When tetragonal BeNaAs [P4/nmm] is calculated with HSE06, the volume is 17.2 Å³/atom. In experiments on BeNaAs (P63/mmc), the volume is 18.85 Å³/atom (diffraction). When PuVF6 [P-1] is calculated with r2SCAN+U, the volume is 13.8 Å³/atom. We ran PBEsol on rhombohedral TlLaNa$_{2}$I$_{6}$ [R3] and found that its volume is 41.6 Å³/atom. When Cs2O8IBr [I-4m2] (+0.5% biaxial strain in the (001) plane) is calculated with PBEsol, the volume is 21.2 Å³/atom. We ran r2SCAN on orthorhombic Al$_{4}$CuCoTa$_{4}$ [Amm2] and found that its volume is 15.3 Å³/atom. We ran r2SCAN on tetragonal Rh$_{2}$NiMg$_{6}$ [P4$_{2}$/mnm] and found that its volume is 16.5 Å³/atom. We ran r2SCAN on monoclinic V$_{3}$Se$_{4}$ [C2/m] and found that its volume is 19.4 Å³/atom. Experimentally, it has a volume of 18.24 Å³/atom (diffraction). When tetragonal Sn$_{2}$Co$_{4}$CuMn [P4/mmm] (SL with (m, n) = (1, 1)) is calculated with r2SCAN (remark: doubtful: it relaxed to a cell whose proportions differ from the given one's by over 8%), the volume is 13.3 Å³/atom. When monoclinic ZnReNb$_{4}$Si$_{9}$ [C2] is calculated with r2SCAN, the volume is 14.3 Å³/atom. When monoclinic Au$_{3}$Pd$_{8}$ [C2/m] is calculated with r2SCAN, the volume is 15.6 Å³/atom. We ran MACE-MPA-0 (machine-learned potential) on thortveitite-type In$_{2}$Si$_{2}$O$_{7}$ ((010) plane strained biaxially by -1.5%) and found that its volume is 12.3 Å³/atom. As measured, unstrained In2Si2O7 (C2/m) has a volume of 11.89 Å³/atom (300 K, diffraction). When tetragonal InAg$_{2}$BSe$_{4}$ [I$\bar{4}$] is calculated with r2SCAN, the volume is 23.5 Å³/atom. When monoclinic LiSeO$_{2}$F [P2$_{1}$/m] is calculated with HSE06, the volume is 14.6 Å³/atom. When tetragonal AlPd$_{2}$Y$_{2}$ [P4/mbm] is calculated with PBEsol, the volume is 20.5 Å³/atom. When orthorhombic MoNbC [Fdd2] is calculated with r2SCAN, the volume is 13.1 Å³/atom. We ran r2SCAN+rVV10 on monoclinic Ga$_{15}$P$_{5}$Se$_{11}$ [Cm] and found that its volume is 23.0 Å³/atom.